composition & method & unit cell volume [Å³] \\
\hline
LaAl20Cr2 (Fd-3m, Z = 8, 293 K, diffraction) & experiment & 3082 \\
HfV2 (Fd-3m, Z = 8, diffraction) & experiment & 407.2 \\
GaMo4Se8 (lacunar spinel, F-43m, 52 atoms per cell, powder XRD Rietveld refinement) & experiment & 1054 \\
Ca2CdP2 (Cmc21, 20 atoms per cell, single crystal, single-crystal X-ray diffraction) & experiment & 479 \\
Fe2Sn (P63/mmc, 6 atoms per cell, diffraction) & experiment & 80.69 \\
BiH16C4N2Cl5 (Aea2, 224 atoms per cell, 90 K, diffraction) & experiment & 2850 \\
NbN (B_i, P63/mmc, Z = 4) & experiment & 85.46 \\
CaB6 (cubic, Pm-3m, Z = 1) & experiment & 71.54 \\
NdZnPO (trigonal rhombohedral bilayer triangular lattice, R-3m, hexagonal axes, 24 atoms per cell, hexagonal setting, X-ray diffraction) & experiment & 423.8 \\
SmPd2P2 (ThCr2Si2 type, I4/mmm, 10 atoms per cell, X-ray powder diffraction) & experiment & 165.8 \\
BaSnO3 (Pm-3m, Z = 1, diffraction) & experiment & 69.35 \\
Hf (hcp, P63/mmc, 2 atoms per cell) & experiment & 45.05 \\
Ce3PtIn11 (P4/mmm, 15 atoms per cell) & experiment & 370.1 \\
P2Pb3O8 (C2/c, Z = 4, diffraction) & experiment & 782.6 \\
SmRhO3 (Pnma, 20 atoms per cell, 294 K, diffraction) & experiment & 236.2 \\
OsSe2 (pyrite type, Pa-3, Z = 4, X-ray diffraction) & experiment & 210.2 \\